Computed values

When Sc4RuCo3 [P4/mmm] is calculated with DFT-HSE06 (remark: doubtful), the density of states within about 0.2 eV of the Fermi energy is 0.177 states/eV per atom.

When In2ZrMg [I4/mmm] is calculated with DFT-r2SCAN, the density of states at the Fermi level is 0.49 per eV per atom.

When Cr3Nb2B4 [P21/c] is calculated with DFT-r2SCAN, the niobium electric field gradient (V_zz) is 4.40 ×10²¹ V/m², the η of the EFG at Nb is 0.23, the magnitude of the Nb quadrupole coupling constant is 34.0 MHz and the highest ν_NQR(Nb) is 5.65 MHz.

We ran rVV10 on ZrTiN2 [I41/amd] and found that its density of states within about 0.4 eV of the Fermi energy is 0.443 states/eV per atom.

We ran DFT-r2SCAN on Mn2AuSe4 [Fd-3m] and found that its shear modulus μ is 14.7 GPa, its Young's modulus (Y) is 41.3 GPa, its Poisson's coefficient ν is 0.40, its mass density is 6.71 g/cm³, its bulk modulus (K) is 71.0 GPa and its Ranganathan–Ostoja-Starzewski anisotropy index is 1.7.

When Hf2ON2(100) surface [I4/mmm] (Hf2ON2-terminated, with Hf2ON2 beneath, from the bulk band edges) is calculated with DFT-HSE06, the E_vac − E_VBM is 5.5 eV.

When Ti5O9 [P1] is calculated with r2SCAN+U and HSE06 (remark: signs depend on the cell's orientation), the piezoelectric tensor component e11 is -0.12 C m⁻², the piezoelectric tensor component e12 is -0.61 C m⁻², the piezoelectric tensor component e13 is 0.37 C m⁻², the piezoelectric tensor component e14 is -0.06 C m⁻², the piezoelectric tensor component e15 is -0.72 C m⁻² and the piezoelectric tensor component e16 is -0.75 C m⁻².

When Na2ZnGe2Se6 [I4/mcm] is calculated with revPBE, the heat of formation is -0.6 eV/atom.

When Zn8HfSi7Sb16(114) surface [I-4] is calculated with DFT-r2SCAN, the surface energy σ is 0.6 J/m².

We ran r2SCAN + spin-orbit coupling on electrons in the conduction band of W2YKO8 [C2/c] and found that its thermoelectric power at 300 K and a carrier density of 1e+18 cm⁻³ is -721 μV/K, its thermoelectric power at 300 K and a carrier density of 1e+19 cm⁻³ is -523 μV/K, its thermoelectric power at 300 K and a carrier density of 1e+20 cm⁻³ is -325 μV/K and its thermoelectric power at 300 K and a carrier density of 1e+21 cm⁻³ is -131 μV/K.

We ran DFT-r2SCAN on Cu3SrK2F12 [R-3m] and found that its mean atomic volume is 14 Å^3/atom.

We ran DFT-r2SCAN on SrAgIn [Imm2] and found that its reflectance at 450 nm is 60 %, its reflectance at 550 nm is 64 %, its reflectance at 633 nm is 63 % and its reflectance at 650 nm is 62 %.

When holes in Li3IrH6 [Pnma] is calculated with HSE06 + spin-orbit coupling, the thermoelectric power at 900 K and a carrier density of 1e+18 cm⁻³ is 819 μV/K, the thermoelectric power at 900 K and a carrier density of 1e+19 cm⁻³ is 620 μV/K, the thermoelectric power at 900 K and a carrier density of 1e+20 cm⁻³ is 423 μV/K and the thermoelectric power at 900 K and a carrier density of 1e+21 cm⁻³ is 230 μV/K.

We ran DFT-r2SCAN on the (100) surface of MoSb2S [C2/m] (ending in Sb over Sb, S and Sb) and found that its work function is 4.4 eV.

When HfSc2MgO6 [R3] is calculated with DFT-r2SCAN (remark: without LO-TO splitting), the highest Γ-point phonon frequency is 676 cm⁻¹.

We ran DFT-r2SCAN on ZrPt3 on O-terminated diamond(001) and found that its interfacial energy γ is -2.46 J/m².

When Cu11Al9 [C2/m] is calculated with DFT-r2SCAN, the average Bader volume per Cu atom is 17.3 Å³ and the average Bader volume per Al atom is 8.9 Å³.

When CuTl2LiSiTe4 [Ima2] (no spin) is calculated with r2SCAN+rVV10, the mean atomic volume is 29 Å^3/atom.

We ran DFT-r2SCAN on Y2Au4ZnGa3 [P-4m2] and found that its unscreened plasma frequency is 5.18 eV, its root-mean-square Fermi velocity is 6.80 ×10⁵ m/s, its ρ·λ is 13.3 ×10⁻¹⁶ Ω m², its ω_p,min is 4.15 eV, its ω_p,max is 5.62 eV and its ρλ product along the best axis is 11.2 ×10⁻¹⁶ Ω m².

We ran DFT-HSE06 on Sr substituting for La (next to 3 S and 3 Se) in La8AsSe4S3 [R-3m] (1 in 16) and found that its ΔE_sub is 0.3 eV.

When the BaSnO3/YLuO3 heterojunction on a (001) LaScO3 substrate is calculated with a dielectric-dependent hybrid + spin-orbit coupling (remark: this method failed a lab check: barrier for electrons), the band offset CBM(YLuO3) − CBM(BaSnO3) is 4.126 eV.

We ran r2SCAN+rVV10 on Ba2OTe(001) surface [P4/nmm] (Ba-terminated, with Te beneath) and found that its mean in-plane tensile surface stress is 0.3 N/m.

Experiment gives undoped Ni3V2O8 (Kagome staircase, Cmce) a band gap of 2.29 eV (single crystal, 300 K, optical absorption). We ran r2SCAN+rVV10 on N substituting for O (site 2 of 3) in Ni3V2O8 [Cmce] (1 in 16) and found that its theoretical largest spacing between adjacent energy levels near the Fermi level is 0.632 eV and its theoretical gap between the highest occupied and lowest unoccupied levels is 0.198 eV.

When Sn6Au4Sr [I-42m] is calculated with DFT-r2SCAN, the average Bader volume per Sr atom is 20.1 Å³, the average Bader volume per Au atom is 27.7 Å³ and the average Bader volume per Sn atom is 25.9 Å³.

We ran r2SCAN+rVV10 on C3H10Cl2N2Pt [Pbcm] and found that its cohesive energy including spin-orbit coupling is 3.93 eV/atom.

When In2BaBr6 [R3] is calculated with r2SCAN+rVV10, the mean atomic volume is 32 Å^3/atom.

We ran DFT-r2SCAN on CoLuBN [P4/nmm] and found that its room-temperature resistivity is 15 μΩ cm.

When Pt3SnS8 [P-3m1] is calculated with rVV10, the theoretical minimum direct energy gap is 0.937 eV.

We ran DFT-r2SCAN on NiMn3Ta2 [R-3m] and found that its resistivity–mean free path product along the worst axis is 20.2 ×10⁻¹⁶ Ω m².

We ran DFT-r2SCAN on elpasolite YNaRb2F6 and found that its bulk modulus K is 41 GPa.

When the (11-26) surface of BaCu2Ga [R-3m] is calculated with DFT-PBEsol, the surface energy σ is 0.9 J/m².

When Au5Y [F-43m] is calculated with DFT-r2SCAN, the mean atomic volume is 19 Å^3/atom.